r2SCAN with HSE06 band edges gives Mn on Zn's site in ZnGa3ON3 in P1 (site 1a at 0.49 0.5 0.5) an unpaired electron count at charge +2 of 3, an unpaired electron count at charge +1 of 4 and an unpaired electron count at charge 0 of 5.
HSE06 hybrid DFT gives chalcopyrite ZnSiP2 in I-42d a B_0 of 92 GPa. When it is measured, the bulk modulus is 97.5 GPa (powder).